Computed values

Calculations on HfB2O5 [P21/c] with a learned potential, quasi-harmonic to first order, at constant pressure, without any electrons' part, on a structure that the potential relaxed and DFT didn't yield a heat capacity at constant pressure at 300 K by a learned potential of 108.8 J/(mol K). With a learned potential, quasi-harmonic to first order, at constant pressure, without any electrons' part, on a structure that the potential relaxed and DFT didn't, we obtain for LiSrPO4 [P61, no. 169] a heat capacity at constant pressure at 300 K by a learned potential of 119.7 J/(mol K). With a learned potential, quasi-harmonic to first order, at constant pressure, without any electrons' part, on a structure that the potential relaxed and DFT didn't, we obtain for TiIrGe [Pnma, no. 62] a heat capacity at constant pressure at 300 K by a learned potential of 70.5 J/(mol K). With a learned potential, quasi-harmonic to first order, at constant pressure, without any electrons' part, on a structure that the potential relaxed and DFT didn't, we obtain for YTaB4 [P6/mmm, no. 191] a heat capacity at constant pressure at 300 K by a learned potential of 99.6 J/(mol K). With a learned potential, quasi-harmonic to first order, at constant pressure, without any electrons' part, on a structure that the potential relaxed and DFT didn't, we obtain for Hf6C5 [C2/m, no. 12] a heat capacity at constant pressure at 300 K by a learned potential of 213 J/(mol K). In experiments on YAlO3 (Pnma), the heat capacity is 91.3 J/(mol K) (298 K, quoted from Aggarwal et al.). Calculations on YAP (YAlO3) with a learned potential, quasi-harmonic to first order, at constant pressure, on a structure that the potential relaxed and DFT didn't yield a heat capacity at constant pressure at 300 K by a learned potential of 90.5 J/(mol K). Calculations on La3Au3As4 [I-43d, no. 220] with a learned potential, quasi-harmonic to first order, at constant pressure, on a structure that the potential relaxed and DFT didn't yield a heat capacity at constant pressure at 300 K by a learned potential of 247 J/(mol K). With a learned potential, quasi-harmonic to first order, at constant pressure, without any electrons' part, on a structure that the potential relaxed and DFT didn't, we obtain for Li3Zr2Ir4Te12 [P2/m, no. 10] a heat capacity at constant pressure at 300 K by a learned potential of 506 J/(mol K). Calculations on BaLa2ZnO5 [I4/mcm, no. 140] with a learned potential, quasi-harmonic to first order, at constant pressure, on a structure that the potential relaxed and DFT didn't yield a heat capacity at constant pressure at 300 K by a learned potential of 197.1 J/(mol K). Calculations on Mg3TiNi8Ga3Ge [Pm-3m] with a learned potential, quasi-harmonic to first order, at constant pressure, on a structure that the potential relaxed and DFT didn't yield a heat capacity at constant pressure at 300 K by a learned potential of 381 J/(mol K). With a learned potential, quasi-harmonic to first order, at constant pressure, on a structure that the potential relaxed and DFT didn't, we obtain for Ba2SrCr2MoO9 [P63/mmc, no. 194] a heat capacity at constant pressure at 300 K by a learned potential of 298 J/(mol K). With a learned potential, quasi-harmonic to first order, at constant pressure, without any electrons' part, on a structure that the potential relaxed and DFT didn't, we obtain for WRe4OsC3 [P63mc, no. 186] a heat capacity at constant pressure at 300 K by a learned potential of 176.4 J/(mol K). With a learned potential, quasi-harmonic to first order, at constant pressure, on a structure that the potential relaxed and DFT didn't, we obtain for calciotantite (CaTa4O11) a heat capacity at constant pressure at 300 K by a learned potential of 299 J/(mol K). Calculations on ScAl3Se6 [P-31c] with a learned potential, quasi-harmonic to first order, at constant pressure, without any electrons' part, on a structure that the potential relaxed and DFT didn't yield a heat capacity at constant pressure at 300 K by a learned potential of 227 J/(mol K). With a learned potential, quasi-harmonic to first order, at constant pressure, without any electrons' part, on a structure that the potential relaxed and DFT didn't, we obtain for Ag2Al2Te3S [C2, no. 5] a heat capacity at constant pressure at 300 K by a learned potential of 185.6 J/(mol K). With a learned potential, quasi-harmonic to first order, at constant pressure, without any electrons' part, on a structure that the potential relaxed and DFT didn't, we obtain for TiNi8Ga3 [P2/m, no. 10] a heat capacity at constant pressure at 300 K by a learned potential of 283 J/(mol K). With a learned potential, quasi-harmonic to first order, at constant pressure, without any electrons' part, on a structure that the potential relaxed and DFT didn't, we obtain for La3FeO6 [Cmc21, no. 36] a heat capacity at constant pressure at 300 K by a learned potential of 209 J/(mol K). With a learned potential, quasi-harmonic to first order, at constant pressure, without any electrons' part, on a structure that the potential relaxed and DFT didn't, we obtain for YPtAsO6 [P312, no. 149] a heat capacity at constant pressure at 300 K by a learned potential of 158.4 J/(mol K). Calculations on Cu2NiO3 [Pmmn, no. 59] with a learned potential, quasi-harmonic to first order, at constant pressure, on a structure that the potential relaxed and DFT didn't yield a heat capacity at constant pressure at 300 K by a learned potential of 121.2 J/(mol K). With a learned potential, quasi-harmonic to first order, at constant pressure, without any electrons' part, on a structure that the potential relaxed and DFT didn't, we obtain for Ru15IrSi16 [Fm-3m, no. 225] a heat capacity at constant pressure at 300 K by a learned potential of 714 J/(mol K). With a learned potential, quasi-harmonic to first order, at constant pressure, on a structure that the potential relaxed and DFT didn't, we obtain for Ti2Cu2B3 [Cmcm, no. 63] a heat capacity at constant pressure at 300 K by a learned potential of 126.7 J/(mol K). Calculations on spinel ZnGa2O4 [Fd-3m, no. 227] with a learned potential, quasi-harmonic to first order, at constant pressure, without any electrons' part, on a structure that the potential relaxed and DFT didn't yield a heat capacity at constant pressure at 300 K by a learned potential of 130.9 J/(mol K). With a learned potential, quasi-harmonic to first order, at constant pressure, without any electrons' part, on a structure that the potential relaxed and DFT didn't, we obtain for Zn2CoMn9N12 [Fmmm] a heat capacity at constant pressure at 300 K by a learned potential of 497 J/(mol K). Calculations on MoPt3Si4 [Pnma] with a learned potential, quasi-harmonic to first order, at constant pressure, without any electrons' part, on a structure that the potential relaxed and DFT didn't yield a heat capacity at constant pressure at 300 K by a learned potential of 178.4 J/(mol K).